Simulation summary

formula, symmetry, system, measured, theory, remark, calculated energy band gap [eV]
Ga2NiS4, C2/m, -, "Ga2NiS4 (trigonal layered, P-3m1): optical gap 1.5 eV (single crystal, reflectance with Kramers-Kronig analysis)", OFR2, -, 0.5
TaMnLaSrO6, Pc, -, -, HSE06, -, 4.1
Cu4TaMg, F-43m, ε_biax = -0.75% in the (001) plane, -, SCAN+rVV10, -, 0.0
Sm2FeN3, Immm, -, -, HSE06, 4f levels left out, 1.2